First-principles data

| compound | symmetry | theory | result | observed |
|---|---|---|---|---|
| Al$_{2}$S$_{3}$ | Imm2, #44 | r²SCAN | lowest optical-branch frequency at the BZ center (negative for an imaginary mode) 99.94 cm⁻¹; mean coefficient of linear thermal expansion at T = 300 K 7.631 10⁻⁶/K; average Grüneisen parameter at 300 K 0.501; C$_{p}$ at 300 K 104.30 J/(mol K); entropy at 298.15 K 116.25 J/(mol K) | Al2S3 (P61): heat capacity 105.1 J/(mol K) (single crystal, 298 K), standard entropy 116.9 J/(mol K) (298.15 K, evaluated compilation) |
| cotunnite SrF$_{2}$ | - | r²SCAN | lowest optical-branch frequency at the BZ center (negative for an imaginary mode) 61.33 cm⁻¹; mean coefficient of linear thermal expansion at T = 300 K 19.70 10⁻⁶/K; average Grüneisen parameter at 300 K 1.735; C$_{p}$ at 300 K 69.75 J/(mol K); entropy at 298.15 K 83.67 J/(mol K) | SrF2 (Fm-3m): Grüneisen parameter 1.62 (298 K, from thermal expansion, thermal and elastic data), standard entropy 82.1 J/(mol K) (298 K); SrF2 (fluorite, Fm-3m): linear thermal expansion coefficient 18.4 10⁻⁶/K (300 K), heat capacity 69.84 J/(mol K) (298 K) |
| RhAl$_{7}$ | P4/mmm, #123 | PBEsol | lowest optical-branch frequency at the BZ center (negative for an imaginary mode) 79.60 cm⁻¹; mean coefficient of linear thermal expansion at T = 300 K 16.86 10⁻⁶/K; average Grüneisen parameter at 300 K 2.227; C$_{p}$ at 300 K 188.32 J/(mol K); entropy at 298.15 K 219.28 J/(mol K) | - |
| MgSO$_{4}$ | I4$_{1}$/amd, #141 | PBEsol | lowest optical-branch frequency at the BZ center (negative for an imaginary mode) 99.03 cm⁻¹; mean coefficient of linear thermal expansion at T = 300 K 15.68 10⁻⁶/K; α$_{⊥c}$(300 K) 21.12 10⁻⁶/K; linear thermal expansivity along c at 300 K 4.802 10⁻⁶/K; average Grüneisen parameter at 300 K 1.529; C$_{p}$ at 300 K 100.44 J/(mol K) | MgSO4 (Cmcm): linear thermal expansion coefficient 12.5 10⁻⁶/K (300 K, neutron powder diffraction), linear thermal expansion coefficient 24.3 10⁻⁶/K (along c, 300 K, neutron powder diffraction); MgSO4 (phase not stated): heat capacity 23.06 cal/(mol K) (298 K) |
| YInAl$_{2}$N$_{4}$ | I-4, #82 | PBEsol | lowest optical-branch frequency at the BZ center (negative for an imaginary mode) 162.9 cm⁻¹; direction-averaged optical dielectric constant 6.244; mean coefficient of linear thermal expansion at T = 300 K 3.072 10⁻⁶/K; average Grüneisen parameter at 300 K 0.633; C$_{p}$ at 300 K 142.88 J/(mol K); entropy at 298.15 K 132.96 J/(mol K) | - |
| Ca$_{2}$BiI | R-3m, #166 | PBEsol | lowest optical-branch frequency at the BZ center (negative for an imaginary mode) 46.31 cm⁻¹; mean coefficient of linear thermal expansion at T = 300 K 26.08 10⁻⁶/K; α$_{⊥c}$(300 K) 22.44 10⁻⁶/K; linear thermal expansivity along c at 300 K 33.36 10⁻⁶/K; average Grüneisen parameter at 300 K 1.726; C$_{p}$ at 300 K 101.16 J/(mol K) | - |
| SrBe$_{2}$PAs | I4mm, #107 | PET-OMAD-S (machine-learned potential) | lowest optical-branch frequency at the BZ center (negative for an imaginary mode) 100.0 cm⁻¹; mean coefficient of linear thermal expansion at T = 300 K 11.13 10⁻⁶/K; α$_{⊥c}$(300 K) 22.69 10⁻⁶/K; linear thermal expansivity along c at 300 K -12.00 10⁻⁶/K; average Grüneisen parameter at 300 K 1.161; C$_{p}$ at 300 K 107.60 J/(mol K) | - |
| fergusonite LuTaO$_{4}$ | C2/c, #15 | PET-OMAD-S (machine-learned potential) | lowest optical-branch frequency at the BZ center (negative for an imaginary mode) 96.27 cm⁻¹; mean coefficient of linear thermal expansion at T = 300 K 14.91 10⁻⁶/K; average Grüneisen parameter at 300 K 2.212; C$_{p}$ at 300 K 121.02 J/(mol K); entropy at 298.15 K 132.48 J/(mol K) | - |
| CuNb$_{2}$Sb$_{3}$ | P-4m2, #115 | PET-OMAD-S (machine-learned potential) | lowest optical-branch frequency at the BZ center (negative for an imaginary mode) 88.60 cm⁻¹; mean coefficient of linear thermal expansion at T = 300 K 8.973 10⁻⁶/K; average Grüneisen parameter at 300 K 1.655; C$_{p}$ at 300 K 144.18 J/(mol K); entropy at 298.15 K 204.66 J/(mol K) | - |
| wurtzite AlN | P63mc | PBEsol | lowest optical-branch frequency at the BZ center (negative for an imaginary mode) 234.4 cm⁻¹; mean coefficient of linear thermal expansion at T = 300 K 2.992 10⁻⁶/K; α$_{⊥c}$(300 K) 3.183 10⁻⁶/K; linear thermal expansivity along c at 300 K 2.611 10⁻⁶/K; average Grüneisen parameter at 300 K 0.747; C$_{p}$ at 300 K 30.60 J/(mol K) | linear thermal expansion coefficient 4.2 10⁻⁶/K (293 to 473 K), linear thermal expansion coefficient 3.042 10⁻⁶/K (in the basal plane, 300 K, handbook value), linear thermal expansion coefficient 4.2 10⁻⁶/K (along c, 293 to 1073 K), heat capacity 30.2 J/(mol K) (ceramic, 300 K) |
| SnPtS$_{4}$ | P2/m, #10 | PBEsol | lowest optical-branch frequency at the BZ center (negative for an imaginary mode) 52.05 cm⁻¹; mean coefficient of linear thermal expansion at T = 300 K 8.166 10⁻⁶/K; average Grüneisen parameter at 300 K 1.171; C$_{p}$ at 300 K 137.94 J/(mol K); entropy at 298.15 K 185.58 J/(mol K) | - |
| Ti$_{6}$PdAg | Pm-3, #200 | PBEsol | lowest optical-branch frequency at the BZ center (negative for an imaginary mode) 130.6 cm⁻¹; mean coefficient of linear thermal expansion at T = 300 K 9.759 10⁻⁶/K; average Grüneisen parameter at 300 K 1.638; C$_{p}$ at 300 K 196.56 J/(mol K); entropy at 298.15 K 253.44 J/(mol K) | - |
| HfRuIrAl | F-43m, #216 | PBEsol | lowest optical-branch frequency at the BZ center (negative for an imaginary mode) 173.9 cm⁻¹; mean coefficient of linear thermal expansion at T = 300 K 6.398 10⁻⁶/K; average Grüneisen parameter at 300 K 1.768; C$_{p}$ at 300 K 93.08 J/(mol K); entropy at 298.15 K 118.00 J/(mol K) | - |
| ZrSn$_{3}$O$_{8}$ | Pmmm, #47 | r²SCAN | lowest optical-branch frequency at the BZ center (negative for an imaginary mode) 69.78 cm⁻¹; mean coefficient of linear thermal expansion at T = 300 K 2.751 10⁻⁶/K; average Grüneisen parameter at 300 K 0.673; C$_{p}$ at 300 K 224.0 J/(mol K); entropy at 298.15 K 215.0 J/(mol K) | - |
| CaS$_{2}$ | I4/mcm, #140 | r²SCAN | lowest optical-branch frequency at the BZ center (negative for an imaginary mode) 125.1 cm⁻¹; mean coefficient of linear thermal expansion at T = 300 K 14.78 10⁻⁶/K; α$_{⊥c}$(300 K) 11.33 10⁻⁶/K; linear thermal expansivity along c at 300 K 21.69 10⁻⁶/K; average Grüneisen parameter at 300 K 1.490; C$_{p}$ at 300 K 68.88 J/(mol K) | - |
| TiAl | P6$_{3}$/mmc, #194 | r²SCAN | lowest optical-branch frequency at the BZ center (negative for an imaginary mode) 138.4 cm⁻¹; mean coefficient of linear thermal expansion at T = 300 K 8.953 10⁻⁶/K; α$_{⊥c}$(300 K) 11.69 10⁻⁶/K; linear thermal expansivity along c at 300 K 3.473 10⁻⁶/K; average Grüneisen parameter at 300 K 1.289; C$_{p}$ at 300 K 47.10 J/(mol K) | TiAl (L1_0, P4/mmm): linear thermal expansion coefficient 11 10⁻⁶/K; TiAl (P4/mmm): linear thermal expansion coefficient 10.8 10⁻⁶/K (298 K), heat capacity 49.24 J/(mol K) (298 K); TiAl (γ, P4/mmm): linear thermal expansion coefficient 11 10⁻⁶/K (polycrystal, 300 K) |